Calculated properties

When matlockite lead fluorochloride is calculated with r2SCAN, the electronic permittivity by r2SCAN is 4.28. We ran PBEsol on Ac1 Bi1 O6 Ra2 (R-3) and found that its formation energy is -2.3 eV/atom. When Ru2CuAl (I-4m2) is calculated with PBEsol, the volume is 13 Å³/atom. When O6 Sn2 Th1 (C2/m) is calculated with r2SCANh, the calculated band gap is 4.5 eV. We ran PBEsol on Cu1 O2 Rh1 (R-3m) and found that its lowest optical phonon at the zone centre (negative if imaginary) is 60.59 cm⁻¹. As measured, PbSe (Fm-3m) has a volume of 28.45 Å³/atom (120 K, diffraction). We ran rev-vdW-DF2 on PbSe (lead(II) selenide) (Cmcm) and found that its volume is 29 Å³/atom. We ran r2SCAN on Hf1 W6 Zr2 (I41/amd) and found that its density is 14.68 g/cm³, its energy above competing phases is 0 meV/atom, its cohesive energy is 7.43 eV/atom and its states at Fermi level is 0.37 per eV per atom. We ran r2SCAN+U on KCr(C2O4)2·2H2O (C2/m) (remark: the magnetic order is undecided) and found that its magnetic moment is 0.1 μB/atom. When Al2 N1 P1 (P-4m2) is calculated with PBEsol, the bulk modulus is 125 GPa. We ran r2SCAN+rVV10 on NaIO2F2 (P2/c) and found that its density is 3.87 g/cm³, its energy above competing phases is 42 meV/atom and its cohesive energy is 3.18 eV/atom. We ran r2SCAN on Ir2 Os1 Rh2 (P63/mmc) and found that its density is 18.51 g/cm³, its energy above competing phases is 18 meV/atom, its cohesive energy is 6.65 eV/atom and its states at Fermi level is 0.94 per eV per atom. When Mo3 N4 W1 (P-3m1) is calculated with PBE, the density of states within about 0.4 eV of the Fermi level is 0.376 states/eV per atom.